Computed values

## beryllium copper aluminum telluride Be2CuAlTe4 in I-42m, at a pressure of 4.5 GPa
r2SCAN+SOC results
calculated min. direct gap: 1.697 eV

## Mg2AlNbO6 in I4/m
r2SCAN results
calculated min. direct gap: 4.143 eV

## Cu2TiSe2Te in Imm2, with the lattice vectors of Cu2SnSe2Te
HSEsol results
calculated min. direct gap: 1.371 eV

## macedonite (PbTiO3), ε = -3.6% along [100], all other strain components zero
DSH results
calculated min. direct gap: 3.883 eV

## MgZnO2 in P-4m2, -1% biaxial strain in the (001) plane
B3LYP results
calculated min. direct gap: 3.859 eV
observed: MgZnO2 (alloy, P63mc): band gap = 4.5 eV (film)

## cadmium tin selenide Cd3SnSe4 in I-42m, uniaxial [100] strain of -1%
HSEsol results
calculated min. direct gap: 2.057 eV
E_strained − E_unstrained: 0.161 meV/atom
uniaxial normal stress (compression negative): -0.169 GPa

## rubidium gold sulfide RbAuS2 in P4/mbm
HSE12s results
calculated min. direct gap: 2.687 eV

## Be3Zn3S5Se in P3m1, +2% biaxial strain in (0001), no Poisson relaxation
HSE06 results
calculated min. direct gap: 3.359 eV